Interstitial carbon diffusion in zinc-blende indium(III) phosphide (q=+2) was studied in hybrid DFT (HSE06), where its barrier to long-range migration in three dimensions equals 1.33 eV.
Within DFT (r2SCAN), Bi(HSO4)3 in P63 is found to have a mean atomic volume of 11.7 Å³ per atom.
MgZn2N2 in P-3m1 was studied in r²SCAN + spin-orbit coupling (remark: The undoped crystal's own electrons and holes change the coefficient by 10 μV/K or more up to 10¹⁸ per cm³ at 600 K and up to 10¹⁹ at 900 K, and the second set's often at heavier doping and lower temperature too. Those values, of which some even have their sign reversed, hang on the gap, and on giving electrons and holes the same relaxation time. r2SCAN usually makes a gap too narrow. HSE06 gives these bands a gap of 1.45 eV), where its electrical conductivity per relaxation time σ/τ of the undoped material at 600 K equals 0.0073 ×10¹⁸ per Ω m s and its electrical conductivity per relaxation time σ/τ of the undoped material at 900 K equals 0.12 ×10¹⁸ per Ω m s.
Within r²SCAN+rVV10 with HSE06 band edges, half-Heusler LiZnP(110) with a cubic GaN(110) overlayer is found to have a band offset VBM(GaN) − VBM(LiZnP) of -1.75 eV and a band offset CBM(GaN) − CBM(LiZnP) of -0.596 eV.
Sn2CaO4 in Imma was studied in hybrid DFT (HSE06), where its calculated minimum direct energy gap equals 2.70 eV, its calculated fundamental gap including spin–orbit effects equals 2.36 eV and its calculated smallest direct gap including spin–orbit coupling (SOC) equals 2.69 eV.
AlGaIrCo in F-43m was studied in DFT (r2SCAN), where its maximum local spin magnetic moment μ_spin within a sphere equals 1.09 μB.
AgPt5Si in P4/mmm was studied in DFT-LDA, where its calculated energy band gap equals 0.00 eV.
Within DFT (r2SCAN), Al4Zn3Ba2Ge in P-4m2 is found to have a mean Bader basin volume V_Bader of Ba of 26.1 Å^3, a mean Bader basin volume V_Bader of Zn of 23.9 Å^3, a mean Bader basin volume V_Bader of Al of 17.7 Å^3 and a mean Bader basin volume V_Bader of Ge of 29.2 Å^3.
C16H24N2NiO10S2 in P-1 was studied in r²SCAN+rVV10, where its absolute value of eQV_zz/h at the nickel nucleus equals 6.50 MHz, its highest Ni NQR frequency equals 3.27 MHz, its electric field gradient Vzz at S equals -22.0 ×10²¹ V/m², its asymmetry parameter of the electric field gradient at S equals 0.83, its absolute value of eQV_zz/h at the sulfur nucleus equals 36.9 MHz and its highest S NQR frequency equals 20.4 MHz.
thulium orthophosphate in I41/amd was studied in r²SCAN+D4, where its ΔHf equals -3.39 eV per atom. Experimentally, TmPO4 (I41/amd) has a formation enthalpy of -1965 kJ/mol (powder, 298.15 K, oxide-melt solution calorimetry).
Nb2Ge in I4/mcm was studied in DFT (r2SCAN), where its electric field gradient Vzz at Nb equals 2.62 ×10²¹ V/m², its asymmetry parameter of the electric field gradient at Nb equals 0.86, its absolute value of eQV_zz/h at the niobium nucleus equals 20.3 MHz, its highest Nb NQR frequency equals 3.17 MHz, its electric field gradient Vzz at Ge equals 13.1 ×10²¹ V/m² and its asymmetry parameter of the electric field gradient at Ge equals 0.00.
TiGe2 in Cmcm was studied in DFT (r2SCAN), where its Drude plasma frequency equals 3.0 eV, its ⟨v_F²⟩^(1/2) equals 0.45 ×10⁶ m/s, its DOS at EF summed over both spin channels equals 0.27 per eV per atom, its electron-phonon interaction constant λel-ph equals 0.22, its λtr equals 0.23 and its phonon energy at 50% of the integrated transport EPC strength λtr equals 27 meV.
SnRh2ZnO6 in P21 was studied in r²SCAN+rVV10, where its calculated minimum direct energy gap equals 1.41 eV.
Within PBEsol+SOC, PdPtFe2Si2 in P4mm is found to have a magnetic moment per atom of 0.59 μB per atom.
Within DFT (r2SCAN), AuPt3Y2Si4 in P-4m2 is found to have an unscreened free-carrier plasma energy ħω_p of 5.29 eV, a minimum unscreened plasma energy over polarizations of 4.14 eV, a lowest-energy plasmon of 18.32 eV, a LSPR quality factor −ε′/ε″ (λ = 633 nm) of 0.19, a solar absorptance at zero transmittance of 44 % and a luminous transmittance of a 10 nm thick film of 41 %.
Within DD-RSH-CAM, a sodium-on-tantalum antisite (NaTa) in Ta3NaO8 in Ibam (crystallographic position 8j, x/a = 0.24, y/b = 0.26, z/c = 0) is found to have a (+/-) thermodynamic transition level above the valence band edge of 2.43 eV and a (+/-) thermodynamic transition level below the conduction band edge of 2.80 eV.
Within r²SCAN+DMFT at 600 K with a fixed double counting, paramagnetic, RuFe3Y2 in R-3m (double counting: fixed, bands: r2scan, kelvin: 600) is found to have a DMFT-calculated electronic gap of the paramagnet of 0.0 eV, a largest long-lived local moment of the paramagnet along a single axis from dynamical mean-field theory of 1.10 μB and a maximum instantaneous local moment along a single axis (DMFT) of 2.08 μB.
A random solid solution of Ca3Ge0.476Sn0.524O in Pm-3m was studied in hybrid DFT (HSE06), where its calculated bowing constant of the band gap equals 0.01 eV.
Within DFT (r2SCAN), Sn3ZnPt4Ce2 in P-4m2 (-2.25% (110) biaxial strain) is found to have a calculated energy band gap of 0.00 eV.
Within PBEsol+DMFT, the VBa2O4(001) surface in I4/mmm (19.9 Å slab) is found to have a largest long-lived d-shell local moment in the paramagnetic state of 0.982 μB and a max. d-shell μ_inst of 1.557 μB.
Within DFT (r2SCAN), LiMoO6As in Pna21 is found to have a ΔHf of -1.86 eV per atom.
A terbium-on-rubidium substitution (TbRb) in rubidium dihydrogen phosphite in P21/c (position 4e, fractional coordinates 0.05, 0.02, 0.23, with the crystal's decomposition phases as atomic reservoirs) was studied in r²SCAN with HSE06 band edges (remark: further charges may be stable), where its E_f(q = +2, EF = E_VBM) equals -5.50 eV, its E_f(q = +1, EF = E_VBM) equals 0.35 eV and its E_f(q = 0, EF = E_VBM) equals 4.38 eV.
An iron-on-niobium substitution (FeNb) in wolframite-type scandium niobate (1-in-4 replacement) was studied in hybrid DFT (HSE06), where its unit cell dimension a equals 4.767 Å, its unit cell dimension b equals 5.590 Å, its c equals 5.046 Å, its avg. dopant–NN distance (6 neighbors) equals 1.863 Å and its ΔV_atom/V_atom equals -3.146 %.
Hole transport in gamma-tellurium dioxide was studied in HSE06 + spin-orbit coupling, where its thermoelectric power (TEP) at 300 K with doping of 1e+18 per cubic centimetre equals 685 μV/K, its thermoelectric power (TEP) at 300 K with doping of 1e+19 per cubic centimetre equals 487 μV/K, its thermoelectric power (TEP) at 300 K with doping of 1e+20 per cubic centimetre equals 289 μV/K and its thermoelectric power (TEP) at 300 K with doping of 1e+21 per cubic centimetre equals 107 μV/K.